magnesium scandium gallium oxide MgScGaO₄ (Imma), Hᵢ, in the growth that favours it most / r2SCAN with HSE06 band edges / formation energy E_f of the defect with charge +1 for a Fermi level at the top of the valence band -1.80 eV / formation energy E_f of the defect with charge -1 for a Fermi level at the top of the valence band 6.54 eV
Ta4Mn (I4/m) / PBEsol / density of states N(E) averaged over approximately E_F ± 0.2 eV 0.842 states/eV per atom
V₃Cr₄ intermetallic (R-3), +1% uniaxial strain along [0001] / r2SCAN / average Poisson strain -0.422 %
Hg-1223 (Ba₂Ca₂Cu₃HgO₈), at 600 K / r2SCAN / phonon frequency below which 50% of the heat is carried 119 cm^-1 / phonon frequency below which 90% of the heat is carried 425 cm^-1
NaYTe4O10 (P42/nbc) / r2SCAN+D3 / calculated smallest valence-to-conduction band separation at the same k-point 3.76 eV
Na₂SrMgBi₂ intermetallic (Pmc2₁) / r2SCAN+rVV10 / root-mean-square displacement of magnesium atoms along a at 298 K 0.121 Å / b-axis RMS displacement of Mg at 298 K 0.129 Å / root-mean-square displacement of magnesium along the c axis at 298 K 0.132 Å / root-mean-square displacement of bismuth atoms along a at 298 K 0.115 Å / b-axis RMS displacement of Bi at 298 K 0.117 Å / root-mean-square displacement of bismuth along the c axis at 298 K 0.117 Å
SiH₃Br (Cmc2₁), at 4 GPa / MACE-MPA-0+D3(BJ) (machine-learned potential) / atomic volume 13.8 Å3/atom
TiFeP (Pnma) / r2SCAN / Bader volume averaged over Ti sites 9.6 Å^3 / Bader volume averaged over Fe sites 11.3 Å^3 / Bader volume averaged over P sites 16.8 Å^3
Zn4As8O7 (P3) / r2SCAN+rVV10 / density 4.36 g/cm3 / formation energy with respect to competing phases 114 meV atom⁻¹ / cohesion energy 3.64 eV atom⁻¹
strontium plutonium bromide Sr₂PuBr₆ (C2/m) / HSE06 / calculated E_gap 1.42 eV
Ti₄CrPd₃ intermetallic (P4/mmm), neutral V_Pd (13-fold site), 32-atom cell, from the pure elements / PBEsol / formation energy 2.49 eV
CuAu-type In₀.₅Ga₀.₅As, C_As-C_As complex, an ordered alloy / HSE06 / metastable double donor level (+2/+1) above E_v 0.55 eV / metastable double donor level (+2/+1) below E_c 0.08 eV
sodium bromide NaBr₁₁ (P-1) / r2SCAN+rVV10 / calculated smallest valence-to-conduction band separation at the same k-point 1.96 eV
Sc₄Bi₃ intermetallic (I-43d) / r2SCAN+rVV10 / electronic density of states N(E_F) with SO coupling 0.33 per eV per atom
cesium sodium silver fluoride Cs₃NaAg₂F₉ (P-3m1) / HSE06 / calculated E_gap 1.02 eV
Mo0.5W0.5Se2 on PtSe2 / r2SCAN+rVV10 with HSE06 band edges (remark: this method failed a lab check: barrier for holes) / valence band offset ΔE_v (positive if lower in Mo₀.₅W₀.₅Se₂) -0.380 eV
V3Cu2 (I4/mmm) / r2SCAN / average Bader charge of V 0.35 e / average Bader charge of Cu -0.53 e
lanthanum iron oxide LaFeO₃ (Cmcm) / r2SCAN / atomic volume 15.2 Å3/atom [expt.: LaFeO3 (Pnma): volume 12.10 Å³/atom (50 K, diffraction)]
europium hafnium nitride Eu₄Hf₁₃N₂₁ (C2/m) / r2SCAN / atomic volume 12.8 Å3/atom
LaBi₃ intermetallic (I4/mmm) / r2SCAN+rVV10 / intraband plasma frequency 6.33 eV / Fermi velocity v_F (rms) 8.54 ×10⁵ m/s / ρ·λ 11.5 ×10⁻¹⁶ Ω m² / lowest Drude plasma frequency 5.21 eV / plasma frequency along the direction where it is highest 6.82 eV / ρ_0λ along the best axis 10.5 ×10⁻¹⁶ Ω m²
Ag₈Zn₂Sn intermetallic (C2/m) / r2SCAN / Fermi-level DOS projected onto Ag 4d orbitals (per eV per Ag atom) 0.037 / Fermi-level DOS projected onto Zn 3d orbitals (per eV per Zn atom) 0.003 / Fermi-level DOS projected onto Sn 5s orbitals (per eV per Sn atom) 0.074 / Fermi-level DOS projected onto Sn 5p orbitals (per eV per Sn atom) 0.60
OsSbSe (P2₁/c), V_Se / r2SCAN with HSE06 band edges (remark: further charges may be stable) / double acceptor level (−1/−2) above E_v 0.97 eV / double acceptor level (−1/−2) below E_c 0.82 eV
La4Fe2Sn5 (P-1) / r2SCAN / density 6.96 g/cm3
Lu3B5O12 (Pmna), B vacancy, site 8i at 0.2 0.47 0.85, in the growth that favours it most / r2SCAN with HSE06 band edges (remark: further charges may be stable) / formation energy E_f of the defect with charge -3 for a Fermi level at the top of the valence band 11.43 eV